Simulation summary

RbAg2Cd2Cl7 (I4/mmm)
functional: r2SCAN+rVV10
energy above the ground-state hull: 33 meV atom⁻¹
cohesive energy of the solid: 2.90 eV/atom
ρ: 4.28 g/cm3

MgAsS₂Br (C2/m)
functional: r2SCAN+rVV10
energy above the ground-state hull: 21 meV atom⁻¹
cohesive energy of the solid: 3.42 eV/atom
ρ: 3.67 g/cm3

δ-cesium lead iodide
functional: r2SCAN+rVV10
energy above the ground-state hull: 0.0 meV atom⁻¹
cohesive energy of the solid: 2.84 eV/atom
ρ: 5.39 g/cm3
formation energy per atom including spin-orbit coupling: -1.139 eV/atom
measured: formation enthalpy = -538.9 kJ/mol (solution calorimetry in DMSO)

C₁₄H₁₄O₂S₂ (C2/c)
functional: r2SCAN+rVV10
energy above the ground-state hull: 178 meV atom⁻¹
cohesive energy of the solid: 4.89 eV/atom
ρ: 1.51 g/cm3

Cu₄Ba₂Te₄O₁₁Cl₄ (P-1)
functional: r2SCAN+U
energy above the ground-state hull: 0.0 meV atom⁻¹
ρ: 5.05 g/cm3
formation energy per atom including spin-orbit coupling: -1.494 eV/atom

Ce₂TeS₂ (P-3m1)
functional: r2SCAN+rVV10
energy above the ground-state hull: 0.0 meV atom⁻¹
cohesive energy of the solid: 5.67 eV/atom
ρ: 5.37 g/cm3
formation energy per atom including spin-orbit coupling: -2.194 eV/atom

Sn₅Ag₃P₆ (I-43m)
functional: r2SCAN
energy above the ground-state hull: 19 meV atom⁻¹
cohesive energy of the solid: 3.27 eV/atom
ρ: 5.62 g/cm3
formation energy per atom including spin-orbit coupling: -0.037 eV/atom

C17H19NO2 (Cc)
functional: r2SCAN+rVV10
energy above the ground-state hull: 175 meV atom⁻¹
cohesive energy of the solid: 4.90 eV/atom
ρ: 1.30 g/cm3

α-strontium pyrophosphate
functional: r2SCAN
energy above the ground-state hull: 0.0 meV atom⁻¹
cohesive energy of the solid: 5.77 eV/atom
ρ: 3.65 g/cm3
measured: Sr2P2O7 (α, Pna21): density = 3.65 g/cm³ (X-ray)

TlTmTe2 (R-3m)
functional: r2SCAN+rVV10
remark: 4f levels left out
energy above the ground-state hull: 0.0 meV atom⁻¹
ρ: 7.85 g/cm3
formation energy per atom including spin-orbit coupling: -1.171 eV/atom
measured: density = 7.58 g/cm³ (α-NaFeO2 type, X-ray density)

Rb2Na2BaF7 (C2/m)
functional: r2SCAN
energy above the ground-state hull: 51 meV atom⁻¹
cohesive energy of the solid: 3.95 eV/atom
ρ: 3.95 g/cm3

xenotime terbium phosphate
functional: r2SCAN
remark: 4f levels left out
energy above the ground-state hull: 0.0 meV atom⁻¹
ρ: 5.82 g/cm3